Computed values

crystal; space group; system; method; remark; result; experiment
N₄Zr₃; #62; Li interstitial (Liᵢ), in equilibrium with the phases into which the crystal would decompose; r2SCAN with HSE06 band edges; -; E_form (E_F at midgap) 1.35 eV; -
BiCa₄NTe; #63; -; r2SCAN+rVV10; -; theoretical electronic band gap 0.9 eV; -
Hf3Nb2Ir3; P63/mcm; -; r2SCAN; -; V/N 18 Å^3/atom; -
fcc Ar; -; -; HSE06+BSE; doubtful: the result may owe much to the strain of another method's geometry; "E_B of the lowest-lying direct exciton 2.520 eV; refractive index at 589 nm including excitonic effects 1.388"; exciton binding energy 2.1 eV (solid, Frenkel exciton, gap minus lowest exciton energy), refractive index 1.29 (solid, at 488 nm, 60 K)
GeS₂; #92; -; PBEsol; -; V/N 23 Å^3/atom; GeS2 (I-42d): volume 22.88 Å³/atom (diffraction)
Ge₃Y; #63; -1% biaxial strain in the (100) plane; PBEsol; -; V/N 20 Å^3/atom; -
beta-AgO₃V; #8; H interstitial (Hᵢ), in equilibrium with the phases into which the crystal would decompose; r2SCAN with HSE06 band edges; -; "energy of formation for net charge +1 with the electron chemical potential at the VBM -0.95 eV; energy of formation for net charge 0 with the electron chemical potential at the VBM 0.69 eV; energy of formation for net charge -1 with the electron chemical potential at the VBM 4.43 eV"; -
(100)-oriented ullmannite-type IrSbSe surface; #198; -; r2SCAN; -; surface ionization potential (IP) 5.1 eV; -
C11b Ni₂Ta; -; Ni 2p core level, reference: NiAl, in space group 221; r2SCAN; -; "binding energy relative to the Fermi level 852.77 eV; core-electron binding energy shift (ΔCEBE) -0.03 eV; initial-state contribution to the core-level shift 0.10 eV; core-hole screening contribution to the binding energy shift -0.13 eV"; -
CoO₆Sc₂Sn; #146; -; r2SCAN+U shifted to the HSE06 gap; -; "n(0) 2.02; electronic dielectric constant 4.09; index of refraction n for 589 nm light 2.07; Δn(λ → ∞) 0.047; Δn at 589 nm 0.050; Abbe value 32"; -
BaIn₂P₂; #194; at 600 K; r2SCAN+rVV10; -; "cubic anharmonicity of the forces at classical thermal amplitudes as a percentage of the harmonic term 26; Γ_4ph as a percentage of Γ_total for heat-carrying phonons 15; percentage of lattice thermal conductivity from wave-like tunnelling 3"; -
CoFeRe; #156; -; r2SCAN; "doubtful; without LO-TO splitting"; highest Γ-point phonon frequency 273 cm⁻¹; -
spinel MgS₄Y₂; #227; -; r2SCAN; -; "mass density 3.17 g cm⁻³; formation energy with respect to competing phases 11 meV/atom; E_coh per atom 5.30 eV per atom"; MgS4Y2 (α, Yb3S4 type, Pnma): density 3.62 g/cm³ (low-temperature modification, direct density measurement)
Ge₄S₂SeTe; #160; -; MACE-MPA-0 (machine-learned potential); -; lowest optical phonon frequency at Γ (imaginary shown as negative) -89.64 cm⁻¹; -
CrPSSe₃; #12; -; r2SCAN+rVV10; -; "Cr RMS displacement per axis at 298 K 0.095 Å; P RMS displacement per axis at 298 K 0.097 Å; Se RMS displacement per axis at 298 K 0.110 Å; S RMS displacement per axis at 298 K 0.099 Å"; -
MgRu₄Zr₅; #123; -; r2SCAN; -; "average Bader charge of Mg 1.31 e; average Bader charge of Zr 1.24 e; average Bader charge of Ru -1.67 e"; -
CdGe₂Na₆; #12; -; r2SCAN; -; "bare plasma frequency ω_pl 0.44 eV; √⟨v_F²⟩ 2.96 ×10⁵ m/s; ρ_0 × λ 911 ×10⁻¹⁶ Ω m²; smallest intraband plasma frequency 0.39 eV; largest principal plasma frequency 0.50 eV; ρ_0λ along the best axis 613 ×10⁻¹⁶ Ω m²"; -
AuFe₂Zn; #123; -; PBEsol; -; "c12 164.0 GPa; c13 139.2 GPa; c33 241.1 GPa; c44 95.40 GPa; largest single-site spin moment (m_max) 2.583 μB; polycrystalline Poisson's ratio ν (Hill average) 0.325"; -
ordered Mg₀.₂₅Zn₀.₇₅Pt; #139; -; PBEsol; -; bulk modulus B_0 185 GPa; -
Cs₂O₃Zr; #63; electrons; HSE06 + spin-orbit coupling; -; (S²σ/τ)_max at room temperature subject to abs(S) ≥ 100 μV/K 8.2 ×10¹⁰ W/(m K² s); -
Zn5Ga4Al; Pmmn; -; r2SCAN; -; "ħω_p (intraband, unscreened) 6.32 eV; smallest principal value of unscreened ħω_p 5.82 eV; lowest bulk plasmon energy 13.51 eV; plasmonic quality factor −ε_1/ε_2 at 633 nm 1.4; absorptance averaged over the solar spectrum in the opaque limit 15 %; T_lum (film thickness 10 nm) 10 %"; -
AgGaI₄O₁₂; #2; -; r2SCAN+rVV10; -; "C24 -1.0 GPa; C25 -3.4 GPa; C26 10.2 GPa; C34 -2.1 GPa; C35 -0.6 GPa; C36 3.9 GPa"; -
MgO; -; -; r2SCAN; without LO-TO splitting; highest Γ-point phonon frequency 399 cm⁻¹; highest zone-centre phonon 396.5 cm⁻¹ (rocksalt, single crystal, 295 K, infrared reflectance)
FeNbNi; #74; -; r2SCAN; -; "largest on-site spin moment (sphere-integrated) 2.53 μB; ΔE (lowest non-altermagnetic order minus lowest altermagnetic order) -218 meV per magnetic atom"; -